formula, space group, case, measured, functional, remark, result
CsK3Se, Pm-3m, -, -, PBE, -, magnetic moment 0.0 μB per atom
MgAl2GeN4, I-4, on the lattice of MgGa2GeN4, -, PBEsol, -, mean distance to the nearest neighbour 1.933 Å; mean distance from the Al site to its 4 nearest neighbours 1.925 Å
NiSnBr6, "R3, no. 146", -, -, LDA, doubtful, hole mass (harmonic mean over directions) 2.531 m_e
SrAg3, "Pm-3m, no. 221", -, -, PET-OMAD-S (machine-learned potential), doubtful: the cell and its end members may not have kept one structure, energy of mixing from Sr and Ag in the Fm-3m structure 11.86 meV/atom
Ta2GaC MAX phase, -, -, -, PBE, -, volume 14 Å³ per atom
fluorite CaF2, -, pressurized to 20 GPa, -, PBEsol, -, electron effective mass 0.56 electron masses
rock-salt PbTe, Fm-3m, "(001) surface, 12.9 Å film", "PbTe (cubic, Fm-3m): surface electron affinity 4.6 eV (298 K)", PBEsol, -, surface electron affinity 3.6 eV
HgGa2, Fm-3m, -, -, PBE, -, volume 23 Å³ per atom
α-cristobalite SiO2, P41212, -, "C44 67.2 GPa (single crystal, Brillouin scattering), Poisson's ratio -0.164 (Hill average of Brillouin-scattering elastic constants), Debye temperature 475 K (cristobalite, low-temperature limit); SiO2 (amorphous): longitudinal speed of sound 5.95 km/s (isotropic glass), transverse speed of sound 3.75 km/s (approximate)", r2SCAN, -, elastic constant C44 75.28 GPa; Poisson's ratio (Hill average) -0.237; longitudinal speed of sound in a polycrystal 5.541 km/s; transverse speed of sound in a polycrystal 4.277 km/s; elastic Debye temperature 560.2 K
trigonal Mn2Sb2O7, -, -, -, r2SCAN+U, -, density 5.89 g/cm³; energy above competing phases 21 meV/atom
NaCaVF5, "C2/m, no. 12", -, -, r2SCAN+U, -, largest atomic moment 2.23 μB; magnetisation 0.00 T; lead of parallel spins over the best other order -50.9 meV per magnetic atom
WO3N, "I4mm, no. 107", -, -, r2SCAN+D4, -, formation energy -1.7 eV per atom
Tl2SnSe5, "I4/mcm, no. 140", -, -, r2SCAN, -, density 6.73 g/cm³; energy above competing phases 33 meV/atom; cohesive energy 2.84 eV/atom
KIBr2Cl2, Fmmm, -, -, r2SCAN+rVV10, -, magnetic moment 0.0 μB per atom
SbGaSe2Te, "C2/m, no. 12", "nanosheet, 2-layer", -, PBE+D3(BJ), -, cleavage energy 0.2 J/m²
alpha-WC, -, -, "resistivity 20 μΩ cm (δ-WC, hexagonal)", PBEsol, -, phonon-limited resistivity at 300 K 11 μΩ cm
LaGa2, "P6/mmm, no. 191", -, "volume 23.72 Å³/atom (293 K, diffraction)", r2SCAN+SOC, -, volume 24 Å³ per atom
RbScO2, "P63/mmc, no. 194", -, -, r2SCAN, -, "electronic permittivity 3.76; lowest optical vibration 70 cm⁻¹; highest vibration at Γ, with the longitudinal shift 601 cm⁻¹; largest principal refractive index 1.98; largest principal Born charge of Sc 4.22 e"
WMnP2, "P-3m1, no. 164", -, -, r2SCAN, -, volume 14 Å³ per atom
ZrTaC2, "P-6m2, no. 187", -, -, PBEsol, -, "resistivity times mean free path, ρλ (in the basal plane) 9.737 10⁻¹⁶ Ω m²; resistivity times mean free path, ρλ (along c) 7.700 10⁻¹⁶ Ω m²"
Cu3SbTe4, "P-43m, no. 215", -, -, LDA, -, lowest optical phonon at the zone centre (negative if imaginary) 47.31 cm⁻¹
NbW2Os, "P42/mmc, no. 131", -, -, r2SCAN, -, formation energy -0.1 eV per atom
PrOs4B4, "P42/nmc, no. 137", -, -, PBE, -, density 14.15 g/cm³; energy above competing phases 145 meV/atom; states at Fermi level 0.53 per eV per atom
LiScIrGe, "F-43m, no. 216", -, -, linear response in PBEsol, -, electron-phonon coupling λ 0.60